fcc palladium
functional: DFT-LDA
aggregate shear-wave velocity VS: 2.143 km/s
θD from elastic constants: 297.6 K
experiment: transverse speed of sound = 1900 m/s (fcc), Debye temperature = 275 K (from elastic constants, elastic constants extrapolated to 0 K)